According to EAM (force field), Mo5Ta3 (Cmmm) has a volume of 16.4 Å³/atom.
At the LDA level, AuKSe2 (P4/mbm) (biaxially strained by -3% in the (100) plane) shows a volume of 24.6 Å³/atom. Measurements on unstrained AuKSe2 (P4/mbm) find a volume of 27.16 Å³/atom (diffraction).
At the PBEsol level, Cu3Au-type Cu3Pt (+1% axial strain in the [110] direction) shows a volume of 12.4 Å³/atom.
According to PBEsol, SnVZr (P4/nmm) has a volume of 19.0 Å³/atom.
At the r²SCAN+U level, Ti3SrO4 (Immm) shows a volume of 13.5 Å³/atom.
At the SOGGA level, Rh4Fe (I4/m) (remark: not the ground state) shows a volume of 13.0 Å³/atom.
According to Stillinger-Weber (force field), HgZn2STe2 (Imm2) has a volume of 27.0 Å³/atom.
At the SevenNet-l3i5+D3(BJ) (machine-learned potential) level, Zn2CdTe3 (Cc) (biaxially strained by +0.75% in the (001) plane) shows a volume of 30.6 Å³/atom.
According to r²SCAN+rVV10, As2O2S (P1) has a volume of 20.8 Å³/atom.
According to r²SCAN+rVV10, Au2GeBr6 (C2/c) has a volume of 36.6 Å³/atom.
At the CHGNet 0.3.0 (machine-learned potential) level, ZnFeSr2O6 (Fm-3m) (remark: doubtful: the cell's symmetry or starting geometry may have kept it from a lower structure) shows a volume of 12.2 Å³/atom.
At the vdW-DF2 level, WHfCS (P-6m2) shows a volume of 15.1 Å³/atom.
At the r²SCAN level, AlRhRuGe (F-43m) shows a volume of 13.4 Å³/atom.
According to PBEsol, RuAg3Yb2Si4 (C222) has a volume of 17.3 Å³/atom.
At the r²SCAN level, Ba3Yb2O5Te (P4/mmm) shows a volume of 20.5 Å³/atom. In the lab, Ba3Yb2O5Te (P4/mmm) shows a volume of 20.34 Å³/atom (180 K, diffraction).
At the r²SCAN level, Zn3RuSc4 (P4/mmm) shows a volume of 18.0 Å³/atom.
At the r²SCAN+rVV10 level, PbCs6Br8 (R-3) shows a volume of 43.0 Å³/atom.
According to rev-vdW-DF2, Pt5Hf (Cmmm) has a volume of 16.0 Å³/atom.
At the r²SCAN level, a random solid solution of (Mg0.881Mn0.119)2Si (Fm-3m) shows a volume of 20.7 Å³/atom.
According to r²SCAN, InIr2Ta2 (P4/mbm) has a volume of 17.5 Å³/atom.
According to r²SCAN, Nb2YB6 (P6/mmm) has a volume of 10.0 Å³/atom.
At the PBEsol level, Cs2TiF4Cl2 (C2/m) (+0.8% biaxial strain in the (001) plane) shows a volume of 26.6 Å³/atom.
At the r²SCAN level, CuRhTa (Ama2) shows a volume of 14.5 Å³/atom.
At the PET-OMAD-S (machine-learned potential) level, CdCu2GeTe2Se2 (C2) shows a volume of 25.2 Å³/atom.
According to r²SCAN, Hf2Ag3F14 (P-1) has a volume of 14.8 Å³/atom. In the lab, Hf2Ag3F14 (C2/m) shows a volume of 14.76 Å³/atom (diffraction).
According to r²SCAN, Pt6CuAl5 (Immm) has a volume of 14.2 Å³/atom.
At the r²SCAN+rVV10 level, PtBa8N2 (C2/m) shows a volume of 50.1 Å³/atom.
According to r²SCAN+rVV10, C4H5N3BrCl (P-1) has a volume of 11.6 Å³/atom. In the lab, it shows a volume of 11.97 Å³/atom (158 K, diffraction).
According to r²SCAN, Zr4Cu3Au (Pmm2) has a volume of 18.2 Å³/atom.
At the r²SCAN level, WSnSr2O6 (Cmc21) shows a volume of 18.4 Å³/atom.
At the r²SCAN level, Sn2AlBa2 (C2/m) shows a volume of 36.2 Å³/atom.
At the r²SCAN+D3(BJ)-ATM level, ordered MgGe0.5Si0.5P2 (I-4) shows a volume of 21.2 Å³/atom.